Computed values

r2SCAN gives tetragonal CdLi₂GeO₄ (#121) (remark: without LO-TO splitting) a highest zone-center phonon frequency of 737 cm-1.
PET-OMAD-S (machine-learned potential) predicts that antifluorite Rb₂S (#225) (remark: without LO-TO splitting) has a highest zone-center phonon frequency of 146 cm-1.
r2SCAN gives pyrochlore Hf₂Sm₂O₇ (remark: without LO-TO splitting) a highest zone-center phonon frequency of 784 cm-1.
Measurements on GaSb (F-43m) find a highest zone-centre phonon of 225.6 cm⁻¹ (zinc blende, Raman scattering). r2SCAN+rVV10 gives zinc-blende GaSb (remark: without LO-TO splitting) a highest zone-center phonon frequency of 227 cm-1.